Simulation summary

TaMo₈ in I4/mmm
functional: WC
calculated band gap: 0.00 eV

Pd₁₃Ge₂ in P1̄
functional: r2SCAN
calculated band gap: 0.00 eV

U₃O₈ in Cmmm, Cmmm starting structure
functional: rVV10+U
remark: doubtful
calculated band gap: 0.00 eV
lab value: U3O8 (Amm2): band gap = 1.89 eV (film, UV-vis spectroscopy)

NbRuIrCo in Pmmm, +1.6% biaxial strain in the (001) plane
functional: HSE06
calculated band gap: 0.00 eV

RbCaNpBr6 in P-31c
functional: r2SCAN+rVV10
calculated band gap: 1.91 eV

Cd₃O₂Cl₂ in P2₁/c
functional: HSE06
calculated band gap: 2.68 eV

LiVSi2O6 in P21/c
functional: HSE06
calculated band gap: 3.40 eV

KNa₄CuO₂S in P4/mmm
functional: HSE06
calculated band gap: 3.10 eV

MgZnS₂ in R3m
functional: HSE06
calculated band gap: 3.64 eV

K₄Zn₇Sn₆Sb₁₀ in R3c
functional: HSE06
calculated band gap: 0.51 eV

IrPS in P2₁3, under uniaxial strain of +2.4% in the [001] direction
functional: GW (G0W0 from HSE06)
calculated band gap: 2.50 eV

CsSrBiBr₆ in P312, biaxially strained by -1.6% in the (112̄0) plane
functional: HSE06
calculated band gap: 4.46 eV

Rb₂TbHoTe₄ in P2/m
functional: HSE06
remark: 4f levels left out
calculated band gap: 1.93 eV

KB₅C in P3₁
functional: r2SCAN+rVV10
calculated band gap: 1.48 eV

Mg₃HfNi₄(110) surface in P4/mmm, d_slab = 10.9 Å
functional: HSE06
calculated band gap: 0.00 eV

MgZn₂O₃ in I4/mmm, biaxially strained by +1.6% in the (001) plane
functional: B1WC
calculated band gap: 3.00 eV
lab value: MgZn2O3 (alloy, P63mc): band gap = 3.99 eV (film, optical transmission)